Calculated properties

| Crystal | Space group | System | observed | Method | Result |
|---|---|---|---|---|---|
| AlGa2Sb3 | I-4m2 | - | - | AM05 | theoretical smallest direct gap 0.371 eV |
| Pt2Sn3S8Se2 | P3m1 | uniaxial strain ∥ [11-20]: -0.5% | - | HSE06+D3(BJ) | theoretical smallest direct gap 2.122 eV; energy relative to the unstrained cell 0.235 meV/atom; uniaxial stress, positive in tension -0.744 GPa |
| InN (indium mononitride) | P42/mnm | - | InN (P63mc): band gap = 0.7 eV (photoluminescence) | HSE06 hybrid DFT | theoretical smallest direct gap 0.821 eV |
| ScB4Sb5 | I-4 | - | - | DD-RSH-CAM | theoretical smallest direct gap 1.627 eV |
| HgZn2Te3 | C2221 | - | - | HSE06 hybrid DFT | theoretical smallest direct gap 1.347 eV |
| TiAg2BaF8 | P2/m | (100)-plane biaxial strain: -0.75% | - | HSE06 hybrid DFT | theoretical smallest direct gap 3.739 eV |
| C6H15N3O7 | P21 | pressurized to 2 GPa | - | HSE06+D3(BJ) | theoretical smallest direct gap 5.461 eV |
| K5H4F | R-3m | [0001], [11-20] shear strain component = +3.6% | - | r²SCAN0 | theoretical smallest direct gap 5.730 eV |